Computed values

RbTl3Ce2S6 (C2/m) by r2SCAN+rVV10 → conduction-band effective mass along b 8.8 m_0, electron m* (∥ c) 27 m_0
rhombohedral Ga₆RhCoBa₂ (R3̄m, No. 166) by DFT-r2SCAN → DOS(E_F) 0.46 per eV per atom
chalcopyrite SnZnAs₂, hole-type charge carriers by r2SCAN + SOC (remark: The undoped crystal's own electrons and holes change the coefficient by 10 μV/K or more up to 10¹⁸ per cm³ at 600 K and up to 10¹⁹ at 900 K, and the second set's often at heavier doping and lower temperature too. Those values, of which some even have their sign reversed, hang on the gap, and on giving electrons and holes the same relaxation time. r2SCAN usually makes a gap too narrow. HSE06 gives these bands a gap of 0.71 eV) → Seebeck coefficient at 300 K and a carrier concentration of 1e+18 cm⁻³ 429 μV K⁻¹, Seebeck coefficient at 300 K and a carrier concentration of 1e+19 cm⁻³ 240 μV K⁻¹, Seebeck coefficient at 300 K and a carrier concentration of 1e+20 cm⁻³ 98 μV K⁻¹, Seebeck coefficient at 300 K and a carrier concentration of 1e+21 cm⁻³ 39 μV K⁻¹
monoclinic GaLaSrS₄ (P2₁/m, No. 11) by r2SCAN+rVV10 shifted to the HSE06 gap → theoretical onset–gap separation (E_onset − E_gap) 1.09 eV, photon energy at which the direct absorption coefficient reaches 10 μm⁻¹ 3.97 eV, linear absorption coefficient (direct transitions, 589 nm) 0.00 per μm, ideal solar conversion efficiency of a 0.5 micron thick PV cell without phonon-assisted absorption 1.4 %
spinel Si₃N₄, N-site vacancy by r2SCAN with HSE06 band edges → emission bandwidth at 300 K for electron capture by a center of charge +2 0.70 eV
Ba2CoGa (R3m), +0.5% uniaxial strain along [11-20] by r2SCAN+rVV10 → DOS within ~0.2 eV of E_F 1.183 states/eV per atom, E(ε) − E(0) 0.026 meV per atom, uniaxial stress σ (positive in tension) 0.055 GPa
tetragonal Rh₂TeO₆ (P4₂/mnm, No. 136), electrons as charge carriers by r2SCAN + SOC (remark: The undoped crystal's own electrons and holes change the coefficient by 10 μV/K or more up to 10²⁰ per cm³ at 300 K, up to 10²⁰ at 600 K and up to 10²¹ at 900 K, and the second set's often at heavier doping and lower temperature too. Those values hang on the gap, and on giving electrons and holes the same relaxation time. r2SCAN usually makes a gap too narrow. HSE06 gives these bands a gap of 1.50 eV) → Seebeck coefficient at 600 K and a carrier concentration of 1e+18 cm⁻³ -156 μV K⁻¹, Seebeck coefficient at 600 K and a carrier concentration of 1e+19 cm⁻³ -157 μV K⁻¹, Seebeck coefficient at 600 K and a carrier concentration of 1e+20 cm⁻³ -168 μV K⁻¹, Seebeck coefficient at 600 K and a carrier concentration of 1e+21 cm⁻³ -113 μV K⁻¹
orthorhombic Ag₂SO₄ by DFT (LDA) → theoretical E_gap 1.05 eV [expt.: optical gap 3.86 eV (at room temperature, by diffuse reflectance, on a polycrystalline sample)]
tetragonal SnPt₇Sb₂ (I4/mmm, No. 139) by DFT-r2SCAN → unscreened intraband plasma energy 3.52 eV, minimum unscreened ħω_p over polarizations 3.41 eV, lowest bulk plasmon energy 19.78 eV, plasmonic figure of merit −ε′/ε″ at 633 nm 0.30, α_s (opaque sample) 37 %, visible transmittance T_vis at a film thickness of 10 nm 22 %
orthorhombic SnFeMn (Pnma, No. 62) by DFT-PBEsol → magnetic moment per atom 1.64 μB/atom
tetragonal CuPd₂Fe (P4/mmm, No. 123), under uniaxial strain of +0.75% in the [001] direction by DFT-HSE06 (remark: doubtful: the cells may be in different spin or electronic states, so their differences needn't come from the stated change) → minimum optical phonon frequency ω_min at the Γ point (imaginary modes negative) -141.8 cm^-1
orthorhombic Mo₂TaW₆Nb₃ (Immm, No. 71) by r2SCAN+SOC → DOS within ~0.4 eV of E_F 0.461 states/eV per atom
In2ScGaN4 (R3m) by DFT-HSE06 → theoretical E_gap 2.38 eV
monoclinic Al₂Ag₂Te₃S (C2, No. 5), N substitutional on S, optimal growth conditions for forming the defect by r2SCAN+rVV10 with HSE06 band edges → defect formation energy at the valence band maximum (q = 0) 2.95 eV, defect formation energy at the valence band maximum (q = -1) 3.02 eV
GaAl4P5 (Imm2), interstitial H by r2SCAN with HSE06 band edges → E(-1/+1) - E_VBM 1.32 eV, E_CBM - E(-1/+1) 0.95 eV
CrGeMoO6 (P42nm) by r2SCAN+U → K_0 249 GPa
tetragonal InPd₁₂Mn₃ (P4/mmm, No. 123) by DFT-r2SCAN → volume 15.1 Å^3/atom
Nb3CSb (Cmcm) by DFT-r2SCAN → K_0 172 GPa
monoclinic ZnTlKBr₄ (P2₁/m, No. 11) by r2SCAN+rVV10 → theoretical E_gap 4.23 eV
hexagonal HgHf₃C₂ (P6₃/mmc, No. 194) by DFT-r2SCAN → E_form -0.87 eV atom⁻¹
a-(TiO₂)₀.₆₅₂(Al₂O₃)₀.₀₈₇(TeO₂)₀.₂₆₁ by r2SCAN+rVV10 (remark: a learned potential made the glass) → density 4.195 g/cm^3, Young's modulus E 87.530 GPa, mean coordination of the cations 5.043, average bond length 1.917 angstrom, formation energy -2.738 eV atom⁻¹
rhombohedral NiMgO₂ (R3̄m, No. 166), temperature: 600 K by r2SCAN+U → κ_L,a 12 W m-1 K-1, κ_L,b 12 W m-1 K-1, κ_ph ∥ c 9.6 W m-1 K-1
cubic Zn₂TiSc (Fm3̄m, No. 225) by DFT-r2SCAN → average Bader volume of Sc 11.6 Å3, average Bader volume of Ti 13.8 Å3, average Bader volume of Zn 21.3 Å3
rhombohedral ZnIrRhBa (R3m, No. 160) by DFT-r2SCAN → size of the spin moment per rhodium atom with spin-orbit interaction included 0.30 μ_B, size of the spin moment per iridium atom with spin-orbit interaction included 0.23 μ_B, total spin magnetic moment with spin-orbit coupling 0.48 μB per formula unit
stannite-type InZn₂CuSe₄, Zn-site vacancy by r2SCAN with HSE06 band edges (remark: further charges may be stable) → no. of unpaired e⁻ (charge -1) 1, no. of unpaired e⁻ (charge -2) 0.00
anatase (TiO₂), defect pair of a N substitutional on O and H in an interstitial position by DFT-HSE06 → association energy ((N_O–Hᵢ)⁰ formed from N_O⁻¹ + Hᵢ⁺¹, energy released on pairing) 0.54 eV
rhombohedral Al₄CdAs₄Se (R3m, No. 160) by HSE06+D3 → E_form -0.56 eV atom⁻¹
α-Al2O3 (R-3c), Ca on Al's site next to N on O's site by DFT-HSE06 → metastable E(0/+1) - E_VBM 1.49 eV, metastable E_CBM - E(0/+1) 6.62 eV
orthorhombic Al₈Zn₃Y₃ (Immm, No. 71) by DFT-r2SCAN → PDOS(E_F) of yttrium 4d orbitals per eV per atom of Y 0.62, PDOS(E_F) of zinc 3d orbitals per eV per atom of Zn 0.014, PDOS(E_F) of aluminum 3p orbitals per eV per atom of Al 0.18
orthorhombic RbHS (Cmcm, No. 63), (001) biaxial strain, ε = -1% by DFT-r2SCAN → volume 25.6 Å^3/atom
Pd4Cu3 (R-3m) by DFT-r2SCAN → abs. cross section per particle volume (small sphere in water, 400–700 nm) 20 μm²/μm³, abs. cross section per particle volume (small sphere in water, 700–1350 nm) 4.2 μm²/μm³
tetragonal ZnCu₂Cl₄ (I4̄2m, No. 121), (101) slab, 9.5 Å thick by DFT-HSE06 → theoretical E_g (direct) 3.533 eV